Simulation summary

Formula & Symmetry & Case & Theory & Remark & Result & expt. \\
\hline
InI & #225 & - & r2SCAN+rVV10 & - & formation energy -0.46 eV atom⁻¹ & InI (Cmcm): formation enthalpy -116.3 kJ/mol (298 K) \\
BeH2 & I-42d & - & hybrid DFT (HSE06) & - & computed smallest direct band-gap energy E$_{g}$,dir 7.09 eV & - \\
Ba$_{2}$SrV$_{2}$O$_{8}$ & #12 & - & DFT (r2SCAN) & - & magnetic moment 0.00 μB per atom & - \\
AlTeBr$_{3}$Cl$_{4}$ & #186 & - & r2SCAN+D4 & - & computed bandgap 2.77 eV & - \\
TaOF$_{3}$ & #63 & - & hybrid DFT (HSE06) & - & computed bandgap 5.99 eV & - \\
MnNi3Be2 & P4/mmm & - & DFT (r2SCAN) & - & formation energy -0.40 eV atom⁻¹ & - \\
NaZnF$_{3}$ & #161 & - & r2SCAN, of the electrons alone, at long wavelengths & - & refraction index 1.470; optical birefringence 0.000 & NaZnF3 (Pnma): refractive index 1.44 (powder, at 589 nm, grain immersion in white light) \\
Ca$_{3}$CuOsO$_{6}$ & #167 & - & DFT (r2SCAN) & - & computed bandgap 0.91 eV & - \\
YAl2BN4 & P3m1 & - & GW (G0W0@PBE) & - & computed direct gap E$_{g}$,dir 2.996 eV & - \\
naquite (FeSi) & - & at 12 GPa & DFT (PBEsol) & doubtful: the gap is so narrow that the bands may be crossed or inverted & computed bandgap 0.12 eV & FeSi (ε, B20, P213) at ambient pressure: band gap 0.06 eV \\
NaCl-type SrO & - & under biaxial strain of +0.5% in the (111) plane & DFT (PBEsol) & without LO-TO splitting & highest Γ-point phonon frequency 202 1/cm & unstrained SrO (Fm-3m): highest zone-centre phonon 224.2 cm⁻¹ (TO mode) \\
matlockite-type PbIF & - & - & HSE06+D3 & - & computed bandgap 2.48 eV & - \\
purple plague (AuAl$_{2}$) & #225 & - & DFT (PBEsol) & - & maximum phonon frequency at Γ (simulation cell) 303.0 1/cm; Voigt-Reuss-Hill Poisson ratio ν$_{VRH}$ 0.343; longitudinal sound speed in the polycrystalline material 4.677 km s⁻¹; polycrystalline transverse sound velocity 2.284 km s⁻¹; Debye temperature from elastic constants 291.4 K & Debye temperature 192 K (from 197Au recoil-free fraction, Mössbauer recoil-free fraction) \\
LiC$_{3}$I & #147 & - & r2SCAN+rVV10 & - & mass density 3.33 g/cm3; ΔE vs. competing phases 31 meV/atom; cohesive energy 5.76 eV atom⁻¹; density of states at the Fermi level 0.00 per eV per atom & - \\
K$_{2}$CaSnO$_{4}$ & #10 & gap: HSE06, wavelength: 589, thickness: 500 & r2SCAN with independent particles and HSE06's gap, at 589 nm & - & real part of the refractive index at 589 nm (provided the direct gap exceeds the photon energy) 1.83; optical birefringence at λ = 589 nm (provided ħω is below the direct bandgap) 0.060 & - \\
Na2Ca2Br3Cl3 & R3 & - & DFT (r2SCAN) & - & mass density 2.74 g/cm3; ΔE vs. competing phases 19 meV/atom; cohesive energy 3.70 eV atom⁻¹ & - \\